First-principles data

According to r²SCAN, rhombohedral EuLi₃MnN₃ [R3̄, No. 148] has a site moments (Eu) of 6.57 μB and a site moments (N) of -0.04 μB.
At the r²SCAN level, orthorhombic Fe₄Ga₃Ti [Pmmm, No. 47] shows a site moments (Ti) of -0.85 μB.
According to r²SCAN, orthorhombic CuIrNi₂ [Cmmm, No. 65] has a site moments (Ni) of 0.51 μB, a site moments (Ir) of 0.33 μB and a site moments (Cu) of 0.04 μB.
According to r²SCAN, tetragonal GaMn₂V [P4/mmm, No. 123] has a site moments (Mn) of 3.41 μB, a site moments (V) of -2.00 μB and a site moments (Ga) of -0.12 μB. As measured, GaMn2V (Fm-3m) has an ordered moment of 1.28 μB (for Mn, with roughly 8% anti-site disorder, at 6 K, by neutron diffraction) and an ordered moment of 0.7 μB (for V, with roughly 8% anti-site disorder, at 6 K, by neutron diffraction).
At the r²SCAN level, HfNbV4 [F-43m] shows a site moments (Hf) of 0.10 μB and a site moments (V) of 0.26 μB.
According to r²SCAN, orthorhombic chromium dioxide (CrO₂) [Pnma, No. 62] has a site moments (Cr) of 1.80 μB.
According to r²SCAN, rhombohedral Cr₃Cu₂Se₈Ti [R3̄m, No. 166] has a site moments (Cu) of -0.09 μB, a site moments (Cr) of 2.89 μB and a site moments (Ti) of 0.06 μB.
At the r²SCAN level, NiPd9Sn2 [P4/mmm] shows a site moments (Ni) of 1.28 μB.
At the r²SCAN level, orthorhombic Al₆Fe₅Ni [Cmmm, No. 65] shows a site moments (Ni) of -0.07 μB.
According to r²SCAN, rhombohedral CsCuO₈Ru₂ [R3̄, No. 148] has a site moments (Cu) of -0.42 μB and a site moments (Ru) of 0.51 μB.
At the r²SCAN level, orthorhombic As₃FeMn₃Rh₂ [Amm2, No. 38] shows a site moments (Fe) of -2.54 μB.
According to r²SCAN, tetragonal AuIn₂Ti₃ [P4/mmm, No. 123] has a site moments (Au) of 0.05 μB.
At the r²SCAN level, tetragonal EuNa₂O₄Si [I4̄2m, No. 121] shows a site moments (Eu) of 6.84 μB.
At the r²SCAN level, monoclinic Cu₂F₆NaTl₂ [C2/m, No. 12] shows a site moments (Cu) of 0.40 μB.
According to r²SCAN, trigonal NpO₆PaV [P3̄1c, No. 163] has a site moments (Pa) of 0.07 μB, a site moments (Np) of 2.72 μB and a site moments (V) of 1.43 μB.
According to r²SCAN+U, monoclinic Ba₂CuF₁₄Fe₂Zn [C2/c, No. 15] has a site moments (Cu) of -0.80 μB and a site moments (Fe) of 4.06 μB.
At the r²SCAN level, cubic Cr₅GaSe₈ [F4̄3m, No. 216] shows a site moments (Ga) of 0.04 μB.
At the r²SCAN level, rhombohedral Ni₂RhSr [R3̄m, No. 166] shows a site moments (Ni) of 0.31 μB and a site moments (Rh) of 0.27 μB.
According to r²SCAN+U, monoclinic F₇Na₃U [Cm, No. 8] has a site moments (U) of 1.67 μB.
At the r²SCAN+U level, Ag2PuCl6 [P42/mnm] shows a site moments (Ag) of -0.04 μB and a site moments (Pu) of 3.98 μB.
At the r²SCAN+U level, monoclinic CoIrO₈Rh₂ [P2/m, No. 10] shows a site moments (Rh) of 0.21 μB and a site moments (Ir) of -0.19 μB.
According to r²SCAN, trigonal Fe₄NbTi [P3̄m1, No. 164] has a site moments (Ti) of -1.03 μB and a site moments (Nb) of -0.23 μB.
According to r²SCAN+U, tetragonal CoMnO₆Sr₂ [I4/mmm, No. 139] has a site moments (Co) of 2.74 μB and a site moments (Mn) of 2.75 μB.
At the r²SCAN+U level, trigonal Br₆InMgNp [P3̄1c, No. 163] shows a site moments (Np) of 3.78 μB.
According to r²SCAN+rVV10, rhombohedral Ce₃LiRb₄S₈ [R3̄m, No. 166] has a site moments (Ce) of 0.39 μB.
At the r²SCAN+rVV10 level, rhombohedral AgCl₆Np [R3̄, No. 148] shows a site moments (Ag) of -0.07 μB, a site moments (Np) of 2.24 μB and a site moments (Cl) of -0.06 μB.
At the r²SCAN level, orthorhombic FeNbPtRu [Pmmm, No. 47] shows a site moments (Nb) of -0.38 μB, a site moments (Fe) of 2.91 μB, a site moments (Ru) of 0.35 μB and a site moments (Pt) of 0.08 μB.
According to r²SCAN+U, cubic O₆PuRa₂U [Fm3̄m, No. 225] has a site moments (U) of 0.99 μB, a site moments (Pu) of 4.26 μB and a site moments (O) of -0.04 μB.
According to r²SCAN, tetragonal CrNbTa₄ [P4/mmm, No. 123] has a site moments (Cr) of 0.92 μB.
At the r²SCAN+rVV10 level, triclinic AlRbS₄U [P1̄, No. 2] shows a site moments (U) of 1.92 μB.
At the r²SCAN level, monoclinic Pu₂S₆Tl₃V [C2/m, No. 12] shows a site moments (Pu) of 4.67 μB and a site moments (V) of 2.02 μB.
At the r²SCAN level, cubic CSc₃Zn [Pm3̄m, No. 221] shows a site moments (Sc) of 0.09 μB, a site moments (Zn) of 0.15 μB and a site moments (C) of -0.03 μB.